Computed values

| Compound | Space group | System | Method | Remark | Result | experiment |
|---|---|---|---|---|---|---|
| LiAcSi | P6_3/mmc, No. 194 | - | HSE06 hybrid DFT | - | calculated E_g^SOC 0.00 eV | - |
| Co2NiAl | I-4m2, No. 119 | - | r2SCAN meta-GGA | - | closest Co–Al contact distance 2.46 Å; closest Co–Co contact distance 2.46 Å; closest Co–Ni contact distance 2.46 Å | - |
| aluminum(111) on a rhombohedral alumina(0001) substrate | - | - | r²SCAN+rVV10 | this method failed a lab check: work of separation | work of interfacial separation 1.05 J/m2 | - |
| TiVPt2 | P4/mmm, No. 123 | - | r2SCAN meta-GGA | - | real part of the dielectric constant at a wavelength of 633 nm -5.1; Im(ε) at 633 nm 35 | - |
| Sr2Al3Ge | R-3m | on the lattice of Sr2Al3Sn | HSE06 hybrid DFT | - | DOS within ~0.2 eV of E_F 0.362 states/eV per atom | - |
| AgInTeS | Cc, No. 9 | point defect Sr_Ag, at the chemical potential limit most favorable to the defect | r²SCAN+rVV10 with HSE06 band edges | - | charge-state +1 formation energy (E_F at the VB maximum) 0.62 eV; charge-state 0 formation energy (E_F at the VB maximum) 1.76 eV; charge-state -1 formation energy (E_F at the VB maximum) 3.56 eV | - |
| Rb2RhAgH6 | P-3m1, No. 164 | - | r2SCAN meta-GGA | - | electron eff. mass (ab plane) 1.1 mₑ; electron mass parallel to the c-axis 0.51 mₑ | - |
| BaAl(BO3)F2 | P-62c | - | r2SCAN meta-GGA | - | calculated band-gap energy 7.2 eV | optical gap 7.52 eV (UV absorption edge) |
| TaMoS2Se2 | - | free-standing 2D crystal | MS2 | doubtful | work function 6.0 eV | - |
| CaNiIn4 | Cmcm, No. 63 | - | r2SCAN meta-GGA | - | median phonon energy weighted by contribution to the resistivity at 77 K 9.6 meV | - |
| AuIn2(111)–monolayer platinum ditelluride interface | - | - | r²SCAN+rVV10 with HSE06 band edges | this method failed a lab check: a barrier's change between two contacts, against spectra | electron barrier height 0.673 eV; hole barrier height -0.022 eV | - |
| PrBr2Cl | P21/m | - | r²SCAN+rVV10 shifted to the HSE06 gap | 4f levels left out | direct optical absorption onset E_onset at 1 μm⁻¹ 4.95 eV; calculated E_onset − E_g 0.27 eV; direct optical absorption onset E_onset at 10 μm⁻¹ 5.34 eV; direct-transition absorption coefficient α(589 nm) 0.00 per μm; limiting efficiency of a 0.5-micrometre-thick solar cell based on the direct absorption spectrum 0.0 % | - |
| BeB2CN4 | Pmn21 | (210) surface | r2SCAN meta-GGA | - | γ_surf 1.9 J/m2 | - |
| CaPbCu4O6 | P2_1/m, No. 11 | 2/2 SL | TM | doubtful: it includes the strain energy of another functional's geometry | formation energy -1.0 eV per atom | - |
| Pd8AlSn2 | Immm, No. 71 | - | r2SCAN meta-GGA | - | V/N 16 Å^3/atom | - |
| Pna21 ZnCl2(010) on Pnma YCuS2(100) | - | - | r²SCAN+rVV10 with HSE06 band edges | - | valence-band edge of the film above that of the substrate -1.87 eV; conduction-band edge of the film above that of the substrate 1.05 eV | - |
| V3Cr8Al | P3m1, No. 156 | - | r2SCAN meta-GGA | metallic, and in good metals electrons carry most of the heat | K/G 2.75; v_l 7.19 km s⁻¹; v_t 3.56 km s⁻¹; mean sound velocity v_m 3.99 km s⁻¹; Debye temp. 514 K; minimum phonon thermal conductivity 1.5 W m⁻¹ K⁻¹ | - |
| monoclinic ZrO2 | P21/c | F on O's site next to a vacancy of O | HSE06 hybrid DFT | - | complex binding energy ((F_O-V_O)³⁺ formed from F_O⁺ + V_O²⁺, > 0 is attractive) -0.30 eV; complex binding energy ((F_O-V_O)²⁺ formed from F_O⁺ + V_O⁺, > 0 is attractive) -0.20 eV; complex binding energy ((F_O-V_O)⁺ formed from F_O⁺ + V_O⁰, > 0 is attractive) 0.02 eV; complex binding energy ((F_O-V_O)⁰ formed from F_O⁺ + V_O⁻, > 0 is attractive) 0.30 eV; complex binding energy ((F_O-V_O)⁻ formed from F_O⁰ + V_O⁻, > 0 is attractive) 0.32 eV | - |
| Ni3Si | Pm-3m | - | rVV10 | - | formation energy -0.4 eV per atom | formation enthalpy -149 kJ/mol (298 K) |
| CdZnSb2 | P2_1/c, No. 14 | - | r²SCAN+rVV10 | - | net magnetic moment μ 0.0 Bohr magnetons per atom | - |
| scandium arsenide on top of N-terminated diamond(110) | - | - | r²SCAN with HSE06 band edges | this method failed its lab check | electron barrier height 2.75 eV; hole barrier height 2.54 eV | - |
| PtTe | R-3m, No. 166 | point defect Zr_Pt, substitution level 1/14 | PET-OMat-S (machine-learned potential) | doubtful: it includes the strain energy of another functional's geometry | ΔE_sub -0.6 eV | - |
| MgZr2Ga2 | P4/mbm, No. 127 | - | r2SCAN meta-GGA | - | electric field gradient (EFG) V_zz at magnesium nuclei 0.41 ×10²¹ V/m²; EFG asymmetry (Mg) 0.00; absolute value of the nuclear quadrupole coupling constant of magnesium 1.96 MHz; highest-frequency Mg NQR line 0.588 MHz; electric field gradient (EFG) V_zz at zirconium nuclei 6.97 ×10²¹ V/m²; EFG asymmetry (Zr) 0.54 | - |
| Y5CoSb2 | Pnma | - | r²SCAN+rVV10 | - | closest Y–Co contact distance 2.72 Å; closest Y–Sb contact distance 3.10 Å | - |